Computed values

| Formula | Symmetry | System | expt. | Method | Result |
|---|---|---|---|---|---|
| Al₅CuTi₂ | P4/mmm, tetragonal | temperature: 300 | - | self-consistent phonons (a learned potential corrected by PBEsol, on DFT's structure as the potential relaxed it when warm) | vibrational entropy at 300 K by SCPH in a potential corrected to PBEsol 188.0 J/(mol K); temperature from which it is stable by SCPH in a potential corrected to PBEsol 0.0 K |
| LaPb₃ | Pm3̄m, cubic | at 2 GPa | LaPb3 (Pm-3m) at ambient pressure: linear thermal expansion coefficient = 17.7 10⁻⁶/K (298 K, thermal expansion measured between 77 and 900 K) | PET-OMAD-S (machine-learned potential) | lowest optical phonon at the zone centre (negative if imaginary) 56.76 cm⁻¹; mean linear thermal expansion coefficient at 300 K 20.71 10⁻⁶/K; mean Grüneisen parameter at 300 K 2.295; heat capacity at constant pressure at 300 K 103.08 J/(mol K); entropy at 298.15 K 220.80 J/(mol K) |
| Rb₆SeTe₂ | Immm, orthorhombic | - | - | DFT (PBEsol) | mean electronic relative permittivity 3.495; mean linear thermal expansion coefficient at 300 K 28.42 10⁻⁶/K; mean Grüneisen parameter at 300 K 1.331; heat capacity at constant pressure at 300 K 229.86 J/(mol K); entropy at 298.15 K 490.32 J/(mol K); long-wavelength refractive index (mean over directions) 1.869 |
| AlB2-type B₂Ta | - | - | heat capacity = 48.12 J/(mol K) (AlB2 type) | PBEsol, quasi-harmonic to first order, at constant pressure | heat capacity at constant pressure at 300 K by PBEsol 51.0 J/(mol K) |